DFT (r2SCAN) gives Mg8CuAu2 [C2/m] a g(E_F) of 0.30 per eV per atom. BEEF-vdW gives CuAgCdGeS3Se [P1] an E_form of -0.39 eV atom⁻¹. DFT (r2SCAN) predicts that a (101)-oriented LaAuAl3 surface [I4mm] (terminated by La over Al and, on the other side, terminated by Al over Al and Au) has a mean surface excess energy per unit area of 1.43 J/m² and a mean tensile surface stress averaged over in-plane directions of 1.3 N/m. DFT (r2SCAN) predicts that Mg2Co2Ga [Immm] has a Bader volume averaged over Mg sites of 6.3 Å^3, a Bader volume averaged over Co sites of 22.1 Å^3 and a Bader volume averaged over Ga sites of 20.3 Å^3. GFN1-xTB (tight binding) predicts that ordered Sn0.25Si0.25Ge0.5 [P3m1] (uniaxial strain ∥ [1-100]: +3%) has a lowest Γ-point phonon frequency excluding acoustic modes (imaginary reported as negative) of 25.91 cm-1. DFT (r2SCAN) predicts that ZrPd14Ag [P4/mmm] has an imaginary part of the dielectric constant due to interband transitions at 0.5 eV of 98, an imaginary part of the dielectric constant due to interband transitions at 0.75 eV of 67, an imaginary part of the dielectric constant due to interband transitions at 1 eV of 50, an imaginary part of the dielectric constant due to interband transitions at 1.25 eV of 39, an imaginary part of the dielectric constant due to interband transitions at 1.5 eV of 32 and an imaginary part of the dielectric constant due to interband transitions at 2 eV of 19. M08-SO predicts that LaHBr2 [R3m] has a computed E_g of 7.09 eV. DFT (r2SCAN) gives Sc3Pd2Au3 [P-62m] a Sc 3d PDOS per atom integrated over occupied states of 1.8, a barycentre of the filled part of the Sc 3d band referenced to the Fermi energy of -2.58 eV, a Pd 4d PDOS per atom integrated over occupied states of 9.3, a barycentre of the filled part of the Pd 4d band referenced to the Fermi energy of -3.70 eV, an Au 5d PDOS per atom integrated over occupied states of 9.6 and a barycentre of the filled part of the Au 5d band referenced to the Fermi energy of -4.82 eV. DFT (r2SCAN) gives Zn3TeO2 [Cmc21] an average κ_L at 300 K of 4.998 W/(m K) and an orientation-averaged phonon thermal conductivity at 300 K for isotopically pure material of 5.107 W/(m K). HSE06+D3(BJ) gives C3H9In [P42/n] (pressure: 4.5 GPa) an average volume per atom of 7.8 Å^3/atom. Experimentally, C3H9In (P42/n) at ambient pressure has a volume of 10.27 Å³/atom (100 K, diffraction). r²SCAN+rVV10 predicts that Ca2C3 [Pa-3] has a bulk modulus K of 68 GPa. Measurements on Ca2C3 (monoclinic C2/m) find a bulk modulus of 84 GPa (synchrotron powder XRD on decompression). DFT (r2SCAN) predicts that Nb5Se2S2 [C2/m] has a principal EFG component V_zz at the Se site of 5.51 ×10²¹ V/m², a Se quadrupolar asymmetry parameter η_Q of 0.74, a principal EFG component V_zz at the S site of 1.46 ×10²¹ V/m², a S quadrupolar asymmetry parameter η_Q of 0.29, an unsigned quadrupole coupling constant (QCC) of S of 2.45 MHz and a highest zero-field quadrupole resonance frequency of the S nuclei of 1.24 MHz. DFT (r2SCAN) gives Pd4Ag2Au5 [P-1] a bulk modulus K of 155 GPa. DFT (r2SCAN) predicts that Ba5Tm8Zn4O21 [I4/m] (remark: 4f levels left out) has an energy above the convex hull of 0.0 meV atom⁻¹ and a D_calc of 8.41 g/cm³. DFT-PBEsol gives ordered Cs1.25K0.75S0.5Se0.5 [Cm] a lowest Γ-point phonon frequency excluding acoustic modes (imaginary reported as negative) of 34.45 cm-1, an average high-frequency dielectric constant of 3.550 and a directionally averaged long-wavelength refractive index of 1.884. DFT (r2SCAN) predicts that Mg5RhAg4 [P4/mmm] has a CIELAB lightness L* of 88, a color coordinate a* of -4, a color parameter b* of 1 and a chroma (C*_ab) of 4. DFT (r2SCAN) gives a (001)-oriented ScPtCd surface [Cmcm] a work function Φ of 4.04 eV. DFT (r2SCAN) predicts that Ca4AuN2 [Cmcm] has an imaginary part of the dielectric constant due to interband transitions at 0.5 eV of 13, an imaginary part of the dielectric constant due to interband transitions at 0.75 eV of 3.7, an imaginary part of the dielectric constant due to interband transitions at 1 eV of 2.5, an imaginary part of the dielectric constant due to interband transitions at 1.25 eV of 1.5, an imaginary part of the dielectric constant due to interband transitions at 1.5 eV of 2.8 and an imaginary part of the dielectric constant due to interband transitions at 2 eV of 6.2. DFT (r2SCAN) gives LaOs2Si2 [I4/mmm] a reflection dip wavelength λ_dip of 630 nm and a reflectivity at the bottom of the spectral dip of 35 %. r²SCAN+U gives YCrTiO6 [Cc] a K/G of 2.23, a v_l of 7.38 km/s, a speed of sound (transverse waves) of 3.91 km/s, a Debye sound velocity v_D of 4.37 km/s, a T_Debye of 573 K and a lower limit of lattice thermal conductivity of 1.6 W/(m K). a dielectric-dependent hybrid + spin-orbit coupling predicts that the interface of β-AlGaO3 with β-(Al0.75Ga0.25)2O3, (001) orientation, at the in-plane lattice constant of β-AlGaO3 (remark: this method failed a lab check: barrier for holes) has a VBO (β-AlGaO3 relative to β-(Al0.75Ga0.25)2O3) of 0.181 eV. DFT (r2SCAN) gives In3O3(PO4) [R3m] an in-plane (ab) electron effective mass of 0.33 m0 and a m_e*[001] of 0.31 m0. HSE06 + spin-orbit coupling predicts that electrons in CdCN3H6I3 [Cc] has a maximum PF/τ at 300 K of 4.4 ×10¹⁰ W/(m K² s), a maximum PF/τ at 600 K of 12 ×10¹⁰ W/(m K² s) and a maximum PF/τ at 900 K of 20 ×10¹⁰ W/(m K² s). DFT (r2SCAN) predicts that tetracalcium aluminoferrite [Pnma] has a mean-field ordering temperature of 622 K, a Curie–Weiss temperature of -628 K, a magnon energy bandwidth of 67 meV and a spin-wave velocity v_sw (maximum) of 26 km/s.